Computed values

With GFN1-xTB (tight binding), we obtain for tetragonal VPd7 (No. 139) (-1% uniaxial strain along [110]) a mean atomic volume of 14.8 Å³ per atom. Experimentally, MnNi3 (Pm-3m) has a volume of 11.60 Å³/atom (diffraction). Calculations on L12 MnNi3 with HSE06 hybrid DFT yield a mean atomic volume of 11.6 Å³ per atom. With r2SCAN meta-GGA, we obtain for FeTh2S5 (C2/c) a mean atomic volume of 21.6 Å³ per atom. With DFT (PBEsol), we obtain for orthorhombic PdCuS2 (No. 53) a mean atomic volume of 17.9 Å³ per atom.